zircon-type VLuO4; PET-OMAD-S (machine-learned potential); Hill shear modulus 48.61 GPa; Hill Young's modulus EH 127.3 GPa; elastic stiffness c11 194.7 GPa; elastic stiffness c12 61.23 GPa; elastic stiffness c13 60.23 GPa; elastic stiffness c33 256.8 GPa
CaAl2Si2-type Mg2BaAs2; GGA-PBEsol; Hill shear modulus 34.76 GPa; Hill Young's modulus EH 84.32 GPa; elastic stiffness c11 92.27 GPa; elastic stiffness c12 27.41 GPa; elastic stiffness c13 27.41 GPa
intermetallic FeCoPd2 (I-4m2); EAM (force field); Hill shear modulus 53.57 GPa; Hill Young's modulus EH 146.8 GPa; elastic stiffness c11 222.7 GPa; elastic stiffness c12 176.8 GPa; elastic stiffness c13 168.4 GPa; elastic stiffness c33 227.8 GPa
intermetallic MnFeCo3Pt3 (P4mm); PET-OMat-S (machine-learned potential); Hill shear modulus 85.02 GPa; Hill Young's modulus EH 209.1 GPa; elastic stiffness c11 190.1 GPa; elastic stiffness c12 80.56 GPa; elastic stiffness c13 104.8 GPa; elastic stiffness c33 206.0 GPa
indium aluminum nitride (InAlN2) (R-3m); PET-OMAD-S (machine-learned potential); Hill shear modulus 131.9 GPa; Hill Young's modulus EH 324.3 GPa; elastic stiffness c11 410.7 GPa; elastic stiffness c12 148.4 GPa; elastic stiffness c13 59.83 GPa; elastic stiffness c33 441.6 GPa
Ca2ZrSnO6 (P4/mmm); SevenNet-l3i5 (machine-learned potential); Hill shear modulus 80.83 GPa; Hill Young's modulus EH 206.3 GPa; elastic stiffness c11 256.9 GPa; elastic stiffness c12 132.8 GPa; elastic stiffness c13 74.62 GPa; elastic stiffness c33 303.4 GPa
intermetallic Cu2RhAg (P3m1); PET-OMat-S (machine-learned potential); Hill shear modulus 49.38 GPa; Hill Young's modulus EH 133.0 GPa; elastic stiffness c11 231.4 GPa; elastic stiffness c12 123.2 GPa; elastic stiffness c13 91.42 GPa; elastic stiffness c33 230.4 GPa
intermetallic TaWMoRh (F-43m); MACE-MPA-0 (machine-learned potential); Hill shear modulus 54.93 GPa; Hill Young's modulus EH 155.1 GPa; elastic stiffness c11 328.4 GPa; elastic stiffness c12 272.9 GPa; elastic stiffness c44 86.55 GPa; Poisson's ratio (Voigt–Reuss–Hill average) 0.411
Cu5ClBr4 (I4/mmm); PBEsol+D3; Hill shear modulus 21.07 GPa; Hill Young's modulus EH 57.81 GPa; elastic stiffness c11 100.3 GPa; elastic stiffness c12 72.00 GPa; elastic stiffness c13 52.09 GPa
tantalum phosphide (TaP) (I41md), at 4 GPa; PET-OMAD-S (machine-learned potential); Hill shear modulus 113.5 GPa; Hill Young's modulus EH 290.2 GPa; elastic stiffness c11 360.1 GPa; elastic stiffness c12 185.7 GPa; elastic stiffness c13 152.4 GPa; elastic stiffness c33 290.0 GPa
tungsten molybdenum germanide (WMoGe) (R3m); PET-OMat-S (machine-learned potential); Hill shear modulus 63.42 GPa; Hill Young's modulus EH 168.2 GPa; elastic stiffness c11 215.7 GPa; elastic stiffness c12 91.33 GPa; elastic stiffness c13 133.4 GPa; elastic stiffness c33 390.4 GPa
wurtzite AlN, +1.2% uniaxial strain along [1-100]; GGA-PBEsol; Hill shear modulus 118.6 GPa; Hill Young's modulus EH 296.3 GPa; E(ε) − E(0) 1.459 meV atom⁻¹; uniaxial stress (tension positive) 3.787 GPa; Poisson's ratio (Voigt–Reuss–Hill average) 0.249 [experimental value: unstrained AlN (P63mc): shear modulus 131 GPa, Young's modulus 345 GPa (298 K), Poisson's ratio 0.237 (isotropic average of measured elastic constants)]
B2NP (P3m1); PET-OMAD-S (machine-learned potential); Hill shear modulus 164.1 GPa; Hill Young's modulus EH 392.9 GPa; elastic stiffness c11 384.4 GPa; elastic stiffness c12 87.55 GPa; elastic stiffness c13 106.6 GPa; elastic stiffness c33 629.5 GPa
MgCu2-type Al2Sc; PET-OMAD-S (machine-learned potential); Hill shear modulus 60.30 GPa; Hill Young's modulus EH 144.7 GPa; elastic stiffness c11 167.9 GPa; elastic stiffness c12 36.33 GPa; elastic stiffness c44 56.89 GPa; Poisson's ratio (Voigt–Reuss–Hill average) 0.199
cubic BAs (F-43m); GGA-PBEsol; Hill shear modulus 128.0 GPa; Hill Young's modulus EH 294.6 GPa; elastic stiffness c11 277.0 GPa; elastic stiffness c12 72.86 GPa; elastic stiffness c44 148.8 GPa [experimental value: shear modulus 128 GPa (cubic), Young's modulus 388 GPa (cubic, single crystal), C11 291 GPa (single crystal, 295 K, picosecond interferometry), C12 79.5 GPa (zinc blende, single crystal, from C11 and literature bulk modulus), C44 149 GPa (zinc blende, single crystal, 300 K, picosecond ultrasonics with literature bulk modulus)]
iron cobalt nickel boride (Fe2CoNiB4) (Pm); MACE-MPA-0 (machine-learned potential); Hill shear modulus 130.0 GPa; Hill Young's modulus EH 333.7 GPa
AlB2N2P (Cm); r2SCAN+rVV10; Hill shear modulus 50.01 GPa; Hill Young's modulus EH 124.8 GPa; Poisson's ratio (Voigt–Reuss–Hill average) 0.248
Sr3NBi (Pm-3m); PET-OMAD-S (machine-learned potential); Hill shear modulus 42.71 GPa; Hill Young's modulus EH 99.27 GPa; elastic stiffness c11 108.0 GPa; elastic stiffness c12 19.50 GPa; elastic stiffness c44 41.72 GPa; Poisson's ratio (Voigt–Reuss–Hill average) 0.162
intermetallic Mg2Cd (Cmcm); PET-OMAD-S (machine-learned potential); Hill shear modulus 17.33 GPa; Hill Young's modulus EH 45.77 GPa; max. Γ phonon freq. (computed cell) 245.9 1/cm; mixing energy relative to Cd and Mg in the P63/mmc structure -91.53 meV atom⁻¹; Poisson's ratio (Voigt–Reuss–Hill average) 0.321; longitudinal wave velocity of the polycrystalline aggregate 3.923 km/s
NaCl-type NaH; GGA-PBE; Hill shear modulus 19.68 GPa; Hill Young's modulus EH 46.21 GPa; elastic stiffness c11 44.78 GPa; elastic stiffness c12 13.09 GPa; elastic stiffness c44 22.74 GPa
cadmium magnesium sulfide (Cd2MgS3) (Imm2); GGA-PBEsol; Hill shear modulus 17.68 GPa; Hill Young's modulus EH 48.32 GPa; Poisson's ratio (Voigt–Reuss–Hill average) 0.367; longitudinal wave velocity of the polycrystalline aggregate 4.591 km/s; vt (polycrystal) 2.107 km/s
wurtzite MgS; GGA-PBEsol; Hill shear modulus 17.74 GPa; Hill Young's modulus EH 48.28 GPa; elastic stiffness c11 84.47 GPa; elastic stiffness c12 49.91 GPa; elastic stiffness c13 43.80 GPa
niobium phosphide (NbP) (I41md); PET-OMAD-S (machine-learned potential); Hill shear modulus 93.46 GPa; Hill Young's modulus EH 238.4 GPa; elastic stiffness c11 290.9 GPa; elastic stiffness c12 153.1 GPa; elastic stiffness c13 121.0 GPa; elastic stiffness c33 237.1 GPa [experimental value: C11 350 GPa (tetragonal non-centrosymmetric, single crystal, 77 K, ultrasound pulse-echo), C33 280 GPa (tetragonal, 1.8 K, ultrasound pulse-echo with density)]
intermetallic W4Pt3 (I4mm); PET-OMat-S (machine-learned potential); Hill shear modulus 63.33 GPa; Hill Young's modulus EH 176.1 GPa; Poisson's ratio (Voigt–Reuss–Hill average) 0.390; longitudinal wave velocity of the polycrystalline aggregate 4.221 km/s; vt (polycrystal) 1.790 km/s; Debye temperature derived from elastic moduli 239.9 K